Computed values

## SrSeO4 (P21/c), electrons
HSE06+SOC results
600 K Seebeck coefficient when doped to 1e+18 carriers per cubic centimeter: -497 μV/K
600 K Seebeck coefficient when doped to 1e+19 carriers per cubic centimeter: -302 μV/K
600 K Seebeck coefficient when doped to 1e+20 carriers per cubic centimeter: -127 μV/K

## RbTlSiSe₂S (C2/m)
r2SCAN+rVV10 results
electron occupation of the 4p subshell per selenium atom: 4.7
barycentre of the filled part of the Se 4p band referenced to the valence band edge E_v: -1.69 eV
electron occupation of the 3p subshell per sulfur atom: 4.7
barycentre of the filled part of the S 3p band referenced to the valence band edge E_v: -3.14 eV

## Ti₂TaW₂N₅ (P3m1)
OFR2 results
average DOS within approximately ±0.2 eV of the Fermi level: 0.415 states/eV per atom

## InSb2S4Cl (C2/m), interstitial H, in the growth that favours it most
r2SCAN+rVV10 with HSE06 band edges results
remark: further charges may be stable
E_f(q = +1, E_F = E_VBM): -0.20 eV
E_f(q = -1, E_F = E_VBM): 2.87 eV

## MgZn₅Al (Pnma)
r²SCAN results
electron occupation of the 3d subshell per zinc atom: 10
centre of gravity of the occupied Zn 3d states with respect to the Fermi energy: -8.13 eV
electron occupation of the 3p subshell per aluminum atom: 3.5
centre of gravity of the occupied Al 3p states with respect to the Fermi energy: -3.94 eV

## Heusler Ni2MnSn (Fm-3m)
revPBE results
length of lattice vector a: 6.104 Å
experiment: a = 6.05 Å (L2_1 Heusler, 300 K, powder XRD)

## film of Ni₃Si on Si(001), with interfacial W
r²SCAN results
specific interfacial energy: 0.80 J m⁻²

## Rb2CuBrCl3 (Aea2)
r2SCAN+SOC results
spin magnetisation: 0.06 T

## Mg₂Pt₃Au₃ (Pmmm)
r²SCAN results
main component V_zz of the EFG tensor at Mg: 0.49 ×10²¹ V/m²
EFG asymmetry (Mg): 0.87
magnitude of e²qQ/h at the Mg site: 2.34 MHz
highest ν_NQR(Mg): 0.632 MHz

## inverse perovskite Sr₃SnO, p-type conduction
r2SCAN+SOC results
remark: The undoped crystal's own electrons and holes change the coefficient by 10 μV/K or more up to 10¹⁹ per cm³ at 300 K, up to 10¹⁹ at 600 K and up to 10²⁰ at 900 K, and the second set's often at heavier doping and lower temperature too. Those values hang on the gap, and on giving electrons and holes the same relaxation time. r2SCAN usually makes a gap too narrow. HSE06 gives these bands no gap
(PF/τ)_max (300 K, abs(S) ≥ 100 μV/K): 2.6 ×10¹⁰ W/(m K² s)
(PF/τ)_max (600 K, abs(S) ≥ 100 μV/K): 9.0 ×10¹⁰ W/(m K² s)
(PF/τ)_max (900 K, abs(S) ≥ 100 μV/K): 20 ×10¹⁰ W/(m K² s)

## Au₂(SeO₃)₂(SeO₄) (Cmc2₁), V_Au
HSE results
transition level ε(+/-) measured from the VBM: 2.20 eV
transition level ε(+/-) measured down from the CBM: 0.47 eV

## Cu₂WSe₄ (I4̄2m)
r2SCAN and r2SCAN+rVV10 results
remark: signs depend on the cell's orientation
r41 (electronic contribution): -3.87 pm/V
r63 (electronic contribution): -2.91 pm/V

## MgTl2SiSe4 (I-42m)
AM05 results
Voigt–Reuss–Hill shear modulus: 11.44 GPa
modulus of elasticity (Hill average): 30.03 GPa
stiffness matrix element C11: 40.97 GPa
stiffness matrix element C12: 16.71 GPa
stiffness matrix element C13: 14.29 GPa

## LaTa2O5N (Pc)
r²SCAN results
E_hull: 31 meV/atom
cohesive energy: 7.36 eV per atom
crystallographic density D_x: 8.37 g cm⁻³
formation energy with SOC: -3.039 eV per atom

## Ni3Rh3Zn (R-3)
r²SCAN results
average Bader volume of Ni: 10.9 Å³
average Bader volume of Rh: 14.6 Å³
average Bader volume of Zn: 10.6 Å³

## Pd₁₂PtCu₃ (P4/mmm)
r²SCAN results
electron occupation of the 4d subshell per palladium atom: 9.3
centre of gravity of the occupied Pd 4d states with respect to the Fermi energy: -2.66 eV
electron occupation of the 5d subshell per platinum atom: 9.0
centre of gravity of the occupied Pt 5d states with respect to the Fermi energy: -2.96 eV
electron occupation of the 3d subshell per copper atom: 9.8
centre of gravity of the occupied Cu 3d states with respect to the Fermi energy: -2.01 eV

## Mn3FeRe3F21 (Cc)
r2SCAN+U results
bulk modulus K: 22 GPa

## Nb₂RhIr₉ (P4/mmm)
r²SCAN results
⟨q_Bader⟩(Nb): 1.66 e
⟨q_Bader⟩(Rh): 0.15 e
⟨q_Bader⟩(Ir): -0.39 e

## BiTiS₃ (Pnma)
HSE results
calculated minimum vertical gap between the valence and conduction bands: 0.87 eV

## LaAg₂Bi₂ (Cmcm)
r2SCAN+rVV10 results
small-sphere absorption in water over the 400–700 nm range: 15 μm²/μm³
small-sphere absorption in water over the 700–1350 nm range: 6.7 μm²/μm³

## Sr2Mg15Al2 (R-3m)
r²SCAN results
E_f: -0.04 eV per atom

## KNa₃RuO₅ (C2/m)
r²SCAN results
main component V_zz of the EFG tensor at K: 2.12 ×10²¹ V/m²
EFG asymmetry (K): 0.67
magnitude of e²qQ/h at the K site: 3.09 MHz
highest ν_NQR(K): 1.65 MHz
main component V_zz of the EFG tensor at Ru: -29.1 ×10²¹ V/m²
EFG asymmetry (Ru): 0.06

## AgAu2In2 (Pmmn)
r²SCAN results
⟨q_Bader⟩(Ag): 0.10 e
⟨q_Bader⟩(Au): -0.74 e
⟨q_Bader⟩(In): 0.69 e

## NiBi₃Te (P2₁/m)
r2SCAN+rVV10 results
DOS(E_F): 0.37 per eV per atom

## SrAl₂O₄ (P6₃)
r²SCAN results
E_f: -3.32 eV per atom
experiment: SrAl2O4 (P21): formation enthalpy = -2340.5 kJ/mol (298 K)

## Sr2Rh3CuSn4 (P-4m2)
r²SCAN results
orbital-resolved DOS at E_F for Sr 4d (eV⁻¹ per Sr atom): 0.44
orbital-resolved DOS at E_F for Rh 4d (eV⁻¹ per Rh atom): 0.63
orbital-resolved DOS at E_F for Cu 3d (eV⁻¹ per Cu atom): 0.11
orbital-resolved DOS at E_F for Sn 5s (eV⁻¹ per Sn atom): 0.052
orbital-resolved DOS at E_F for Sn 5p (eV⁻¹ per Sn atom): 0.47

## Y2FeSn4 (Amm2)
r²SCAN results
main component V_zz of the EFG tensor at Fe: -0.59 ×10²¹ V/m²
EFG asymmetry (Fe): 0.64

## GdB2, (11-20) film, about 8 Å thick, with Y for the outermost Gd
HSE results
magnetic moment: 1.44 μB per atom

## Hf2RuIn (P4/mmm)
r²SCAN results
magnitude of e²qQ/h at the Ru site: 35.9 MHz
highest ν_NQR(Ru): 10.8 MHz
main component V_zz of the EFG tensor at In: -7.82 ×10²¹ V/m²
EFG asymmetry (In): 0.00
magnitude of e²qQ/h at the In site: 146 MHz
highest ν_NQR(In): 24.3 MHz

## CrB-type YCo (Cmcm), (001) surface, ending in YCo over YCo
r²SCAN results
mean in-plane tensile surface stress: 1.1 N/m

## Mn₃O₄ (C2/m)
r2SCAN+U results
hole effective mass at 7° from the c axis: 2.0 m0
effective mass of holes in the b direction: 4.0 m0
hole effective mass at 7° from the normal to the bc plane: 4.8 m0

## Sr₄AuBi₂Sb₂ (C2/m)
r2SCAN+rVV10 results
stiffness coefficient c11: 45.9 GPa
stiffness coefficient c12: 22.0 GPa
stiffness coefficient c13: 24.7 GPa
stiffness coefficient c22: 73.1 GPa
stiffness coefficient c23: 20.9 GPa
stiffness coefficient c33: 64.1 GPa